Formula; Symmetry; System; experiment; Functional; Remark; Result
CoSb3; Im-3; -; volume = 23.69 Å³/atom (diffraction); AM05; -; atomic volume 22.6 A^3/atom
intermetallic Nb2Mo3; P4/mmm; point defect V_Mo^{×} (site 2 of 4), Mo-rich environment, 40 atoms per supercell; -; PET-MAD-S 1.6 (machine-learned potential); -; E_f 2.02 eV
ordered MgSn0.5Ge0.5N2 (110); Pmn21; GeN termination above MgN, from the bulk band edges; -; r2SCAN meta-GGA; -; surface electron affinity 3.55 eV
Ba2HfIrO6 (barium hafnium iridium oxide); R-3m; -; -; r2SCAN meta-GGA; the magnetic order is undecided; magnetic moment per atom 0.03 μB/atom
LiPbYCl6 (lithium lead yttrium chloride); P-31c; -; -; r2SCAN+rVV10; -; "density of states effective mass for electrons 2.3 m0; effective density of states at the conduction band edge at 300 K 9e+19 cm⁻³; E_CB2 − E_CB1 0.10 eV; m_h 0.90 m0; hole DOS effective mass 0.84 m0; effective density of states at the valence band edge at 300 K 1.9e+19 cm⁻³"
intermetallic ScNb2Ga2; P4/mbm; -; -; r2SCAN meta-GGA; -; "σ_abs/V for a small spherical nanoparticle in water at λ = 400–700 nm 14 μm²/μm³; σ_abs/V for a small spherical nanoparticle in water at λ = 700–1350 nm 6.0 μm²/μm³"
Y2ZnO4 (yttrium zinc oxide); C2/m; point defect Zn_i; -; HSE06 hybrid DFT; further charges may be stable; "transition level ε(+2/0) measured from the VBM 2.62 eV; transition level ε(+2/0) measured down from the CBM 2.01 eV"
Al3 As1 Ga1 N3; P3m1; -; -; GGA-PBEsol; -; atomic volume 13.1 A^3/atom
YRh4B (yttrium rhodium boride); P6/mmm; -; -; r2SCAN meta-GGA; -; "σ_abs/V for a small spherical nanoparticle in water at λ = 400–700 nm 12 μm²/μm³; σ_abs/V for a small spherical nanoparticle in water at λ = 700–1350 nm 4.1 μm²/μm³"
C1 Pb5 Si2; Cmm2; -; -; optB88-vdW; -; electronic density of states near the Fermi level (within about 0.2 eV) 0.495 states/eV per atom
CsAc3F10 (cesium actinium fluoride); Fm-3m; -; -; r2SCAN meta-GGA; -; "energy above the convex hull 43 meV per atom; E_coh 5.73 eV/atom; ρ 6.33 g/cm3; formation energy per atom including spin-orbit coupling -4.293 eV/atom"
Th9PuO20; P-1; -; -; r2SCAN+U; -; magnetic moment per atom 0.13 μB/atom
intermetallic WFeIr6; P4/mmm; -; -; vdW-DF-cx; doubtful: it includes the strain energy of another functional's geometry; E_f -0.22 eV/atom
B20 AuBe; -; -; -; r2SCAN meta-GGA; -; E_f -0.13 eV/atom
intermetallic CoZnSn; P21/m; -; -; r2SCAN meta-GGA; -; "partial DOS of Co 3d states at E_F per eV and Co atom 0.60; partial DOS of Zn 3d states at E_F per eV and Zn atom 0.010; partial DOS of Sn 5s states at E_F per eV and Sn atom 0.044; partial DOS of Sn 5p states at E_F per eV and Sn atom 0.32"
MoRuP2 (molybdenum ruthenium phosphide); P63/mmc; -; -; r2SCAN meta-GGA; -; K_0 228 GPa
Zr4CoAl; I422; -; -; r2SCAN meta-GGA; -; "reflectance at 450 nm 56 %; reflectance at 550 nm 57 %; reflectance at 633 nm 59 %; reflectance at 650 nm 60 %"
bismuth metaphosphate; C2221; p-type conduction; -; r2SCAN+SOC; The holes are so heavy that they may hop rather than move in bands, which the calculation assumes; "Seebeck coefficient at 600 K and a carrier concentration of 1e+18 cm⁻³ 831 uV/K; Seebeck coefficient at 600 K and a carrier concentration of 1e+19 cm⁻³ 633 uV/K; Seebeck coefficient at 600 K and a carrier concentration of 1e+20 cm⁻³ 434 uV/K; Seebeck coefficient at 600 K and a carrier concentration of 1e+21 cm⁻³ 231 uV/K"
potassium dawsonite (KAl(CO3)(OH)2); -; electron carriers; -; r2SCAN+SOC; -; "Seebeck coefficient at 600 K and a carrier concentration of 1e+18 cm⁻³ -535 uV/K; Seebeck coefficient at 600 K and a carrier concentration of 1e+19 cm⁻³ -339 uV/K; Seebeck coefficient at 600 K and a carrier concentration of 1e+20 cm⁻³ -166 uV/K; Seebeck coefficient at 600 K and a carrier concentration of 1e+21 cm⁻³ -76 uV/K"
intermetallic Sn3Bi; Immm; -; -; r2SCAN+rVV10; -; "5s-projected electron count per Sn site in the occupied bands 1.6; tin 5s band centre (filled states only, Fermi level at zero) -6.87 eV; 5p-projected electron count per Sn site in the occupied bands 2.4; tin 5p band centre (filled states only, Fermi level at zero) -3.19 eV; 6s-projected electron count per Bi site in the occupied bands 1.8; bismuth 6s band centre (filled states only, Fermi level at zero) -10.95 eV"
Cs2CdPdF6 (cesium cadmium palladium fluoride); I4/mmm; -; -; HSE06 hybrid DFT; -; "computed lowest direct bandgap 3.43 eV; computed SOC-corrected band gap 3.22 eV"
AsPTeSe glass (atomic ratio As:P:Te:Se = 8:10:16:66); -; -; -; r2SCAN with HSE06's shift; "a learned potential made the glass; this method failed a lab check: Tauc gap, between like materials"; computed Tauc gap 1.108 eV
Ce1 Cu2 La1 O2 Te2; P4mm; -; -; r2SCAN meta-GGA; -; atomic volume 20.2 A^3/atom
AuAlSe2 (gold aluminum selenide); I-42m; -; -; r2SCAN+rVV10; -; "5d-projected electron count per Au site in the occupied bands 9.6; band center ε_5d − E_VBM of occupied Au states -3.15 eV; 3p-projected electron count per Al site in the occupied bands 1.7; 4p-projected electron count per Se site in the occupied bands 4.5; band center ε_4p − E_VBM of occupied Se states -2.94 eV"
intermetallic Mg5Pd; P4/mmm; -; -; r2SCAN meta-GGA; -; "interband imaginary permittivity ε″ at 3 eV 3.6; interband imaginary permittivity ε″ at 5 eV 1.6"
HgCd2Te3; Cmc21; -; -; r2SCAN+rVV10; -; "elastic stiffness constant C11 60.5 GPa; elastic stiffness constant C12 36.3 GPa; elastic stiffness constant C13 29.1 GPa; elastic stiffness constant C22 60.5 GPa; elastic stiffness constant C23 29.2 GPa; elastic stiffness constant C33 72.8 GPa"
CuSbSe3; Cmc21; -; -; r2SCAN+rVV10; -; "interband imaginary permittivity ε″ at 0.5 eV 44; interband imaginary permittivity ε″ at 0.75 eV 28; interband imaginary permittivity ε″ at 1 eV 21; interband imaginary permittivity ε″ at 1.25 eV 14; interband imaginary permittivity ε″ at 1.5 eV 10; interband imaginary permittivity ε″ at 2 eV 7.3"
NaCa3CoO6; R-3c; -; -; r2SCAN meta-GGA; -; atomic volume 11.7 A^3/atom
In2Se3-oct on PtO2; -; -; -; r2SCAN+rVV10 with HSE06 band edges; -; conduction band discontinuity ΔE_c (positive if higher in In2Se3-oct) -0.718 eV
BaW2O4(PO4)2; P21/c; -; -; r2SCAN meta-GGA; -; electron effective mass m* 5.90 m0
Ni4PdAu; F-43m; -; -; r2SCAN meta-GGA; -; "absolute local spin moment on Ni including SOC 0.60 μB; spin contribution to the total magnetic moment with SOC 2.32 μB per formula unit"
chromium gallium carbide MAX phase; -; +3% uniaxial deformation along [0001]; "unstrained Cr2GaC (MAX phase, P63/mmc): a = 2.88, c = 12.61 Å; unstrained Cr2GaC (P63/mmc): density = 6.81 g/cm³ (theoretical density from lattice parameters)"; r2SCAN meta-GGA; -; "lattice parameter along the a axis 2.831 Å; unit-cell parameter c 12.77 Å; ρ 6.958 g/cm3; mean nearest-neighbour distance 2.138 Å; shortest Cr–X distance (X in the first shell) 1.962 Å; maximum distance from Cr to its first-shell neighbors 1.962 Å"